First-principles data

Ag2La4S (#12) was studied in r2SCAN meta-GGA, where its volume equals 30.2 Å³ per atom.

Ga2S2Te (Cc) (-1.5% uniaxial strain along [100]) was studied in DFT-LDA, where its volume equals 24.1 Å³ per atom.

La2PSb (#123) was studied in MACE-MPA-0 (machine-learned potential), where its volume equals 31.6 Å³ per atom.

As measured, Nb2CuTl3Se12 (P21/c) has a volume of 26.09 Å³/atom (175 K, diffraction). Within r2SCAN meta-GGA, Nb2CuTl3Se12 (#14) is found to have a volume of 27.7 Å³ per atom.

Re2ThSiC (#63) was studied in r2SCAN meta-GGA, where its volume equals 16.2 Å³ per atom.

PdLa4N2 (#63) was studied in r2SCAN meta-GGA, where its volume equals 22.9 Å³ per atom.

MoW7Si16O48 (#5) was studied in r²SCAN+U, where its volume equals 12.3 Å³ per atom.

Within HSE06 hybrid DFT, ZnCd2BeS4 (#160) is found to have a volume of 21.1 Å³ per atom.

MnCdBi (P4/nmm) was studied in r2SCAN meta-GGA, where its volume equals 23.8 Å³ per atom.

In2MgSiO6 (#148) was studied in r²SCAN+rVV10, where its volume equals 10.1 Å³ per atom.

CuAgZnSnS4 (I-4) was studied in HSE06 hybrid DFT, where its volume equals 21.6 Å³ per atom.

IrMnV2 (#216) was studied in r2SCAN meta-GGA, where its volume equals 13.7 Å³ per atom.